r²SCAN shifted to the HSE06 gap run on Li2PbZrF8 in I-4 finished: static refractive index n(0) = 1.61, high-frequency relative permittivity = 2.59, RI at 589 nm = 1.62, optical birefringence (λ → ∞) = 0.014, optical anisotropy Δn (589 nm) = 0.014, Abbe number V_d = 56
r²SCAN and HSE06 run on AgPdF6 in P-1 finished: max. polar LO freq. = 647 cm-1
r²SCAN+rVV10 run on Hg2BrF in Cm finished: Hg 5d orbital occupancy per atom = 9.9, band center ε_5d − E_VBM of occupied Hg states = -5.45 eV, Br 4p orbital occupancy per atom = 5.6, band center ε_4p − E_VBM of occupied Br states = -2.16 eV, F 2p orbital occupancy per atom = 5.7, band center ε_2p − E_VBM of occupied F states = -3.05 eV
r²SCAN with HSE06 band edges run on ordered Ge0.75Si0.25O2 in P3_221, Si_{Ge}, Wyckoff position 6c at (0.23, 0.73, 0.01), growth conditions giving the defect its lowest formation energy (remark: Its formation energy is below zero at every Fermi level, so either the crystal takes up this defect in bulk, or a competing phase that would limit it isn't listed) finished: formation energy (E_F = E_g/2) = -0.27 eV
r²SCAN run on (001) SiTeS surface in P-1 finished: surface energy σ = 0.0 J/m²
r²SCAN run on Na3Ce2PuS6 in C2/m finished: Pu–S nearest-neighbor distance = 2.82 Å, Ce–S nearest-neighbor distance = 2.86 Å, Na–S nearest-neighbor distance = 2.96 Å
r²SCAN run on Sr12Au6Sn in Im-3 finished: N(E_F) including spin-orbit coupling = 0.76 per eV per atom
r²SCAN+rVV10 run on mercury telluride in P3_221 finished: 1D u_rms(Hg) at 298 K = 0.185 Å, 1D u_rms(Te) at 298 K = 0.126 Å
r²SCAN+rVV10 run on Pb(BF4)Br in C2/m finished: ΔE_hull = 50 meV/atom, crystal binding energy relative to isolated atoms = 4.61 eV/atom, crystallographic density D_x = 4.87 g/cm3, spin-orbit-corrected formation energy per atom = -2.506 eV/atom
r²SCAN+U run on Sr3Mn2PuO9 in P-3m1 finished: highest spin moment in any atom-centred sphere = 3.30 μ_B
HSE06 run on glassy Al0.25Hf0.125O0.625, Nb_{Hf}, averaged over sites (remark: this method failed its lab check; a learned potential made the glass) finished: E(0/+1) - E_VBM = 3.61 eV, donor ionization energy (0/+1) = 2.12 eV, acceptor ionization energy (−1/0) = 4.61 eV, E_CBM - E(−1/0) = 1.12 eV
r²SCAN run on Lu2C3N6 in C2/m finished: average volume per atom = 12 Å³/atom [experiment: Lu2C3N6 (R32): volume = 15.16 Å³/atom (293 K, diffraction)]